Simulation summary

Measurements on LaPtSi3 (I4mm) find a Debye temperature of 344 K (tetragonal BaNiSn3-type, powder, calorimetric, specific heat). r²SCAN gives LaPtSi3 [I4mm, tetragonal] (remark: metallic, and in good metals electrons carry most of the heat) a K/μ of 1.92, a longitudinal wave speed c_L of 5.27 km s⁻¹, a transverse sound velocity of 2.92 km s⁻¹, an average sound velocity of 3.26 km s⁻¹, a Θ_D of 367 K and a minimum lattice thermal conductivity κ_min of 0.89 W/mK.

r²SCAN predicts that Au5GeSb4 [I4/mmm] (remark: metallic, and in good metals electrons carry most of the heat) has a K/μ of 4.57, a longitudinal wave speed c_L of 3.23 km s⁻¹, a transverse sound velocity of 1.33 km s⁻¹, an average sound velocity of 1.50 km s⁻¹, a Θ_D of 159 K and a minimum lattice thermal conductivity κ_min of 0.41 W/mK.

r²SCAN predicts that Ba5Rh2Zn5 [C2/m, monoclinic] (remark: metallic, and in good metals electrons carry most of the heat) has a K/μ of 2.08, a longitudinal wave speed c_L of 2.73 km s⁻¹, a transverse sound velocity of 1.48 km s⁻¹, an average sound velocity of 1.65 km s⁻¹, a Θ_D of 156 K and a minimum lattice thermal conductivity κ_min of 0.32 W/mK.

r²SCAN predicts that EuMgNiH4 [P2_13, cubic] has a K/μ of 1.61, a longitudinal wave speed c_L of 4.41 km s⁻¹, a transverse sound velocity of 2.57 km s⁻¹, an average sound velocity of 2.85 km s⁻¹, a Θ_D of 381 K and a minimum lattice thermal conductivity κ_min of 1.1 W/mK.